Q: What does optB88-vdW give for NaCu2 (Fd-3m, No. 227)?
A: The calculated electronic band gap is 0.00 eV.

Task: estimate the an optimally tuned hybrid with spin-orbit coupling result for ordered Cs0.5K0.5ClO4 (R-3m, No. 166).
Answer: calculated electronic band gap 10.93 eV

Q: What does r2SCAN+rVV10 give for GaAsHBr (Pmn21)?
A: The calculated electronic band gap is 2.32 eV.

Task: estimate the DFT (PBEsol) result for L21 MnCo2Sn (+1.5% biaxial strain in the (111) plane, other dimensions held).
Answer: calculated electronic band gap 0.00 eV

Task: estimate the HSE06 hybrid DFT result for HfFe2Si2 (Pbcm, No. 57).
Answer: calculated electronic band gap 0.00 eV

Measurements on unstrained BaSi2 (phase not stated) find a band gap of 1.3 eV (indirect, approximate).
Task: estimate the HSE06 hybrid DFT result for BaSi2 (P4332) (+1.2% biaxial strain in the (001) plane).
Answer: calculated electronic band gap 0.35 eV

Q: What does HSE06 hybrid DFT give for MgCdGe2P4 (I-4)?
A: The calculated electronic band gap is 2.14 eV.

Q: What does DFT-LDA give for Al3Se2S (P3m1, No. 156) (on the lattice of Ga3Se2S)?
A: The calculated electronic band gap is 0.78 eV.

Q: What does HSE12s give for PdNi2AgSn2 (Cmmm, No. 65) (+0.8% biaxial strain in the (100) plane)?
A: The calculated electronic band gap is 0.00 eV.

Measurements on Ba3Zn6Si4TeO20 (monoclinic) find a band gap of 4.4 eV.
Task: estimate the r2SCAN meta-GGA result for Ba3Zn6Si4TeO20 (C2/m, No. 12).
Answer: calculated electronic band gap 3.47 eV

Q: What does WC give for Fe2CoPd3 (P2/m, No. 10)?
A: The calculated electronic band gap is 0.00 eV.

Measurements on BaF2 (Fm-3m) find a band gap of 10.5 eV.
Q: What does DFT (PBEsol) give for cubic BaF2 (started as fluorite)?
A: The calculated electronic band gap is 6.83 eV.